| Compound | Space group | Method | Remark | Result | experiment |
|---|---|---|---|---|---|
| stibnite (Sb2S3) | - | r2SCAN+rVV10 | - | linear pressure coefficient of Eg -48.8 meV/GPa; theoretical band-gap deformation potential dE_g/d ln V 1.23 eV; bulk modulus −V(∂P/∂V) 25.1 GPa | pressure slope of the gap -70 meV/GPa, bulk modulus 27.2 GPa (300 K, synchrotron powder XRD) |
| Co1 Ir1 Sb2 Zr2 | Pm | r2SCAN | - | linear pressure coefficient of Eg 3.0 meV/GPa; theoretical band-gap deformation potential dE_g/d ln V -0.46 eV; theoretical aV (lowest direct gap) -0.57 eV; bulk modulus −V(∂P/∂V) 153 GPa | - |
| Fe1 Ni2 O6 Ta1 | R3 | r2SCAN+U | - | linear pressure coefficient of Eg -1.6 meV/GPa; theoretical band-gap deformation potential dE_g/d ln V 0.33 eV; theoretical aV (lowest direct gap) 0.25 eV; volume scaling exponent of the magnetic moment 0.08; bulk modulus −V(∂P/∂V) 200 GPa | - |
| H2 Na1 O8 P2 V1 | C2/c | r2SCAN+U | - | linear pressure coefficient of Eg 4.1 meV/GPa; theoretical band-gap deformation potential dE_g/d ln V -0.20 eV; theoretical aV (lowest direct gap) -0.26 eV; volume scaling exponent of the magnetic moment 0.04; bulk modulus −V(∂P/∂V) 49.6 GPa | - |
| ordered VI1.5Br0.5 | C2/m | r2SCAN+U+rVV10 | - | linear pressure coefficient of Eg -58.4 meV/GPa; theoretical band-gap deformation potential dE_g/d ln V 0.93 eV; theoretical aV (lowest direct gap) 0.83 eV; volume scaling exponent of the magnetic moment 0.03; bulk modulus −V(∂P/∂V) 16.0 GPa | - |
| ordered Cd0.25Zn0.75Te | P-43m | r2SCAN+rVV10 | - | linear pressure coefficient of Eg 84.8 meV/GPa; theoretical band-gap deformation potential dE_g/d ln V -4.19 eV; theoretical aV (lowest direct gap) -4.19 eV; bulk modulus −V(∂P/∂V) 49.4 GPa | - |
| B4 Dy4 F2 O11 | C2/c | r2SCAN | 4f levels left out | linear pressure coefficient of Eg 15.6 meV/GPa; theoretical band-gap deformation potential dE_g/d ln V -2.50 eV; theoretical aV (lowest direct gap) -2.40 eV; bulk modulus −V(∂P/∂V) 160 GPa | - |
| Ag(NH3)CN | Pbcm | r2SCAN+rVV10 | - | linear pressure coefficient of Eg -116 meV/GPa; theoretical band-gap deformation potential dE_g/d ln V 2.31 eV; theoretical aV (lowest direct gap) 3.91 eV; bulk modulus −V(∂P/∂V) 19.9 GPa | - |
| ordered Mg0.2Cd0.8O | I4/mmm | r2SCAN | - | linear pressure coefficient of Eg 15.6 meV/GPa; theoretical band-gap deformation potential dE_g/d ln V -2.34 eV; theoretical aV (lowest direct gap) -5.32 eV; bulk modulus −V(∂P/∂V) 149 GPa | - |
| Ba1 O3 Sb1 | R-3 | r2SCAN | - | linear pressure coefficient of Eg -2.8 meV/GPa; theoretical band-gap deformation potential dE_g/d ln V 0.38 eV; theoretical aV (lowest direct gap) 0.00 eV; bulk modulus −V(∂P/∂V) 136 GPa | - |
| MgNi2O3 | Immm | r2SCAN+U | - | linear pressure coefficient of Eg 6.2 meV/GPa; theoretical band-gap deformation potential dE_g/d ln V -1.22 eV; theoretical aV (lowest direct gap) -1.52 eV; volume scaling exponent of the magnetic moment 0.09; bulk modulus −V(∂P/∂V) 196 GPa | - |
| C12H17NO3S | P-1 | r2SCAN+rVV10 | - | linear pressure coefficient of Eg -45.7 meV/GPa; theoretical band-gap deformation potential dE_g/d ln V 0.54 eV; theoretical aV (lowest direct gap) 0.56 eV; bulk modulus −V(∂P/∂V) 11.8 GPa | - |